{"compound": "AuAlGa", "space_group": "R-3m", "system": "2 + 2 superlattice", "method": "r²SCAN", "K_0 [GPa]": 108}
{"compound": "MgAuSn", "space_group": "P63mc", "system": "on the lattice of YAuSn", "method": "GGA-PBEsol", "c-axis resistivity scaling figure of merit (ρ_0λ) [10⁻¹⁶ Ω m²]": 8.901}
{"compound": "AuGa2", "space_group": "Fm-3m", "system": "ε_[001] = +3%, uniaxial", "method": "r²SCAN", "atomic volume [Å³ per atom]": 19.0, "observed": "unstrained AuGa2 (Fm-3m): volume = 18.57 Å³/atom (diffraction)"}
{"compound": "W4S7Se", "space_group": "Cm", "system": "P(S) center (site 4 of 7), site fraction 1/14", "method": "LDA", "remark": "doubtful: it includes the strain energy of another functional's geometry", "substitutional energy [eV]": 1.81}
{"compound": "CsMnCl4", "space_group": "P4/mmm", "method": "r2SCAN+U+rVV10", "atomic volume [Å³ per atom]": 29.6}
{"compound": "LiLu4AlSe8", "space_group": "F-43m", "system": "+2.4% biaxial strain in the (110) plane, other dimensions held", "method": "GGA-PBEsol", "hole conductivity effective mass (directional harmonic mean) [m₀]": 0.386, "E_strained − E_unstrained [meV/atom]": 10.65, "half-trace of the in-plane stress tensor (compression negative) [GPa]": 2.705}
{"compound": "hexagonal TiB2", "system": "under biaxial strain of -1% in the (0001) plane", "method": "WC", "average DOS within approximately ±0.2 eV of the Fermi level [states/eV per atom]": 0.129}
{"compound": "Hf2Br6Cl", "space_group": "C2/m", "method": "r2SCAN+rVV10", "atomic volume [Å³ per atom]": 29.8}
{"compound": "InLiO", "space_group": "P4/mmm", "system": "(110) surface plane, 4.3 Å slab", "method": "GGA-PBEsol", "work function [eV]": 3.83}
{"compound": "rhombohedral Fe2(SO4)3", "method": "r2SCAN+U", "maximum local magnetic moment [μB]": 4.08, "spontaneous magnetization [T]": 0.00, "E(lowest non-FM order) − E(FM) [meV per magnetic atom]": -18, "observed": "Fe2(SO4)3 (monoclinic, P21/c): ordered moment = 4.52 μB (for Fe, neutron diffraction)"}
{"compound": "alpha-GaF3", "method": "GW (G0W0 from PBE)", "calculated band-gap energy [eV]": 8.99, "observed": "band gap = 9.8 eV"}
{"compound": "K2VCl6", "space_group": "I4/mmm", "method": "r2SCAN+U", "density [g/cm³]": 2.44, "energy relative to competing phases [meV/atom]": -51}
{"compound": "UTc3C", "space_group": "Pm-3m", "system": "wavelength: 633, thickness: 10", "method": "GGA-PBEsol", "colour coordinate b*": 2, "CIELAB chroma C*_ab": 3, "solar absorptivity of a planar surface [%]": 36, "visible light transmittance of a film 10 nm thick [%]": 12, "spectral bandwidth of optical hyperbolicity [eV]": 0.00, "ΔR between polarizations at 633 nm [points]": 0}
{"compound": "CuZnPS4", "space_group": "I-4", "system": "temperature: 300, doping: 19", "method": "scattering in proportion to the density of states in r2SCAN", "thermopower at n = 10¹⁹ cm⁻³ and T = 300 K with a scattering rate proportional to the density of states [uV/K]": -407, "Seebeck coefficient α at n_h = 10¹⁹ cm⁻³ and T = 300 K with relaxation time τ ∝ 1/DOS [uV/K]": 306}
{"compound": "Pd5PbP", "space_group": "P4/mmm", "method": "r²SCAN", "atomic volume [Å³ per atom]": 16.1}
{"compound": "CuAlSi2P4", "space_group": "Pmn21", "system": "temperature: 300", "method": "Boltzmann equation in PET-MAD, on a structure that the potential relaxed and DFT didn't", "directionally averaged lattice contribution to the thermal conductivity at 300 K (MLFF + BTE) [W/m-K]": 20.02, "largest eigenvalue of the κ_l tensor at 300 K (MLIP + BTE) [W/m-K]": 20.93, "smallest eigenvalue of κ_lat (ML potential, phonon BTE, T = 300 K) [W/m-K]": 18.71, "max/min LTC anisotropy at 300 K (MLIP-BTE)": 1.12, "average isotopically pure lattice thermal conductivity at 300 K (BTE, machine-learning potential) [W/m-K]": 20.21, "mode-averaged relative phonon linewidth ⟨Γ/ω⟩ (MLFF + BTE, 300 K) [%]": 0.7}
{"compound": "InGaAlN3", "space_group": "P3m1", "system": "-1.6% biaxial strain in the (0001) plane", "method": "PBEsol on HSE06 bands + SOC", "electron mobility (directional average, 300 K) [cm²/Vs]": 1026, "μ_n (∥ strain plane, avg., 300 K) [cm²/Vs]": 892.8, "electron mobility μ_e normal to the strain plane at 300 K [cm²/Vs]": 1291, "direction-averaged hole drift mobility at 300 K [cm²/Vs]": 25.64, "μ_h (strain-plane average, 300 K) [cm²/Vs]": 37.41, "hole mobility perpendicular to the strained plane at 300 K [cm²/Vs]": 2.081}
{"compound": "PdSeS", "space_group": "P212121", "method": "r2SCAN+rVV10", "ε_s": 14.1}
{"compound": "Ti3C2F2", "space_group": "P-3m1", "method": "r2SCAN+rVV10", "density [g/cm³]": 4.48, "energy relative to competing phases [meV/atom]": -27, "energy of cohesion [eV atom⁻¹]": 6.61, "electronic DOS g(E_F) [per eV per atom]": 0.27}
{"compound": "RbNa2VO4", "space_group": "I-42m", "method": "HSE06", "calculated smallest direct band-gap energy E_g,dir [eV]": 5.51}
{"compound": "L12 ScGa3", "system": "under biaxial strain of -2.25% in the (111) plane", "method": "r²SCAN", "c-axis resistivity scaling figure of merit (ρ_0λ) [10⁻¹⁶ Ω m²]": 8.673, "E_strained − E_unstrained [meV/atom]": 8.763, "half-trace of the in-plane stress tensor (compression negative) [GPa]": -3.710}
{"compound": "LaAg2", "space_group": "P6/mmm", "method": "GGA-PBEsol", "lowest q = 0 optical phonon frequency ν_opt (minus sign if imaginary) [1/cm]": 75.32}
{"compound": "LiAlS2", "space_group": "I-42d", "method": "HSE06", "calculated smallest direct band-gap energy E_g,dir [eV]": 4.59}
{"compound": "PmPd6Bi", "space_group": "Fm-3m", "method": "r²SCAN", "atomic volume [Å³ per atom]": 17.5}
{"compound": "Zr2TiC3", "space_group": "P-3m1", "method": "r²SCAN", "atomic volume [Å³ per atom]": 12.1}
{"compound": "beta-Cu3Sb", "method": "PBE+SOC", "average DOS within approximately ±0.2 eV of the Fermi level [states/eV per atom]": 0.270, "average Fermi velocity [10⁵ m/s]": 6.416}
{"compound": "ThSn4Sb5", "space_group": "R-3m", "method": "r²SCAN", "density [g/cm³]": 7.18, "energy relative to competing phases [meV/atom]": 159, "energy of cohesion [eV atom⁻¹]": 3.30, "electronic DOS g(E_F) [per eV per atom]": 0.63}
{"compound": "In2O3", "space_group": "Pbcn", "system": "-1% biaxial strain in the (100) plane", "method": "GGA-PBE", "m_e* [m₀]": 0.13, "observed": "unstrained In2O3 (Ia-3): electron mass = 0.3 m_e (density-of-states)"}
{"compound": "NaAl2Se3I", "space_group": "Cm", "method": "r2SCAN+rVV10", "density [g/cm³]": 3.57, "energy relative to competing phases [meV/atom]": 71, "energy of cohesion [eV atom⁻¹]": 3.65}
{"compound": "Li2Th3As2O4", "space_group": "I4/mmm", "method": "HSE06", "calculated smallest direct band-gap energy E_g,dir [eV]": 1.53}
{"compound": "K6Au3S2", "space_group": "Immm", "method": "r²SCAN", "spin polarization P of the electric current (P < 0 for minority spin) [%]": 0.0, "minimum plasma frequency over all directions [eV]": 0.38, "highest Drude plasma frequency along any direction [eV]": 3.45, "ρλ product [10⁻¹⁶ Ω m²]": 60.7, "(ρλ)_min (best transport axis) [10⁻¹⁶ Ω m²]": 40.9, "Fermi velocity [10⁵ m/s]": 8.51}
{"compound": "Mg2TiO4", "space_group": "P4122", "system": "-4.5% (001) biaxial strain, out-of-plane dimension fixed", "method": "GGA-PBE", "calculated band-gap energy [eV]": 3.61}